DFT results

[r2SCAN] Hf2RhAu intermetallic (#12): rhodium electric field gradient (Vzz) = 10.6 ×10²¹ V/m², Rh quadrupolar asymmetry parameter ηQ = 0.58
[r2SCAN] iridium germanide (IrGe2) (#140): mean atomic volume = 15.9 Å3/atom
[r2SCAN] ScRh3Ga2 intermetallic (#164): Ga quadrupolar coupling constant CQ (absolute value) = 0.900 MHz, highest zero-field quadrupole resonance frequency of the Ga nuclei = 0.450 MHz
[r2SCAN] Ba12Hf6Zr5TiO36 (#12): shear elastic modulus = 106 GPa, Young modulus = 262 GPa
[r2SCAN] potassium copper oxide (K3CuO3) (#2): effective mass of holes at an angle of 5° to [1−10] = 4.3 m0, effective mass of holes at an angle of 17° to [11−1] = 16 m0, effective mass of holes at an angle of 7° to [111] = 18 m0
[r2SCAN] strontium chromium neptunium oxide (SrCrNpO6) (#163): E_hull = 91 meV/atom, cohesive energy per atom = 5.81 eV/atom, ρ_calc = 6.02 g/cm^3, spin-orbit-corrected formation energy per atom = -2.872 eV/atom
[HSE06+D3] wurtzite MgTe (P63mc): lattice constant a = 4.505 Å, c = 7.310 Å; vs observed: a = 4.53, c = 7.36 Å (wurtzite (B4))
[r2SCAN] ZnAl2SeS3 (#1): Pugh's ratio B/G = 1.65, longitudinal speed of sound = 5.30 km/s, shear wave velocity = 3.07 km/s, average sound velocity = 3.41 km/s, Debye temperature = 364 K, minimum lattice thermal conductivity = 0.82 W/(m K)
[r2SCAN] ScHf2Ni3 intermetallic (#123): reflectance dip wavelength = 620 nm, dip reflectivity R_dip = 37 %
[r2SCAN+rVV10] tin sulfide (SnS) (#19), at 300 K: lattice thermal conductivity κL = 1.4 W/(m K), isotope-pure lattice thermal conductivity (LTC) = 1.4 W/(m K), lattice thermal conductivity at a grain size of 100 nm = 1.0 W/(m K), lattice thermal diffusivity (D_lat) = 0.87 mm²/s, volumetric heat capacity at constant volume = 1.55 MJ/(m³ K), heat-capacity-weighted anharmonic linewidth-to-frequency ratio in percent = 2.8; vs observed: SnS (Pnma): thermal conductivity 2.42 W/(m K) (single crystal, 300 K, light flash and DSC)
[r2SCAN+rVV10 shifted to the HSE06 gap] barium silver telluride (BaAg6Te4) (#8): computed absorption onset relative to the band gap = 0.11 eV, absorption threshold for vertical transitions at α = 10 μm⁻¹ = 2.04 eV, α at 589 nm (direct transitions only) = 12 per μm, ideal solar cell efficiency for a 0.5 μm thick absorber with direct absorption only = 18.8 %
[r2SCAN] NiCu2Zn2 intermetallic (#139): shear elastic modulus = 55 GPa, Young modulus = 146 GPa
[HSE06 + SOC] calcium aluminum antimonide (Ca5Al2Sb6) (#55): intrinsic Seebeck coefficient along the a axis at room temperature = 476 μV/K, intrinsic Seebeck coefficient along the a axis at 600 K = 255 μV/K, intrinsic Seebeck coefficient along the a axis at 900 K = 142 μV/K, intrinsic Seebeck coefficient along the b axis at room temperature = -801 μV/K, intrinsic Seebeck coefficient along the b axis at 600 K = -441 μV/K, intrinsic Seebeck coefficient along the b axis at 900 K = -308 μV/K
[r2SCAN] Ca2Mn2C3 (C2/m): E_form = -0.09 eV/atom
[r2SCAN+rVV10 with HSE06 band edges] monolayer SnO on TiS2 (remark: this method failed a lab check: a barrier's change between two contacts, against spectra): Schottky barrier to the conduction band = 3.22 eV, Schottky barrier to the valence band = 0.768 eV
[r2SCAN with HSE06 band edges] double perovskite Sr2YSbO6, Li on the Sr site (Li_Sr), in the growth that favours it most: formation energy with the Fermi level at midgap = 0.52 eV
[r2SCAN+U] barium iron tin fluoride (BaFeSn2F8) (#2): magnitude of the Fe spin magnetic moment with spin-orbit coupling = 3.41 μB, total spin mag. moment incl. SO coupling = 4.00 μB per formula unit
[r2SCAN] Zn2SiO5 (Imm2), at 600 K: lattice thermal conductivity along the a axis = 1.8 W/(m K), κL,b = 2.0 W/(m K), κph ∥ c = 1.9 W/(m K)
[HSE06] monoclinic InSe, As on the Se site (As_Se): (-1/+1) CTL above the VBM = 0.37 eV, (-1/+1) CTL below the CBM = 1.21 eV
[BEEF-vdW] CuSc3As2Te2 (#115): lowest q = 0 optical phonon frequency ν_opt (minus sign if imaginary) = 30.72 cm-1
[r2SCAN] Ta4W3Mo4 intermetallic (#12): interband ε2 at 3 eV = 21, interband ε2 at 5 eV = 19
[HSE06 + SOC] Ba4O3F2 (C2/m), electrons: maximum power factor per unit relaxation time (PF/τ) at room temperature = 8.5 ×10¹⁰ W/(m K² s), maximum power factor per unit relaxation time (PF/τ) at 600 K = 21 ×10¹⁰ W/(m K² s), maximum power factor per unit relaxation time (PF/τ) at 900 K = 31 ×10¹⁰ W/(m K² s)
[r2SCAN] Ti3Co2 (P4/mmm): 3d-projected electron count per Ti site in the occupied bands = 3.0, centre of gravity of the occupied Ti 3d states with respect to the Fermi energy = -1.88 eV, 3d-projected electron count per Co site in the occupied bands = 7.8, centre of gravity of the occupied Co 3d states with respect to the Fermi energy = -2.62 eV
[r2SCAN with HSE06 band edges] zinc blende GaAs, Mg on the Ga site (Mg_Ga), in the growth that favours it most: ΔEf(q = 0) with the Fermi energy at the VBM = 1.03 eV, ΔEf(q = -1) with the Fermi energy at the VBM = 1.07 eV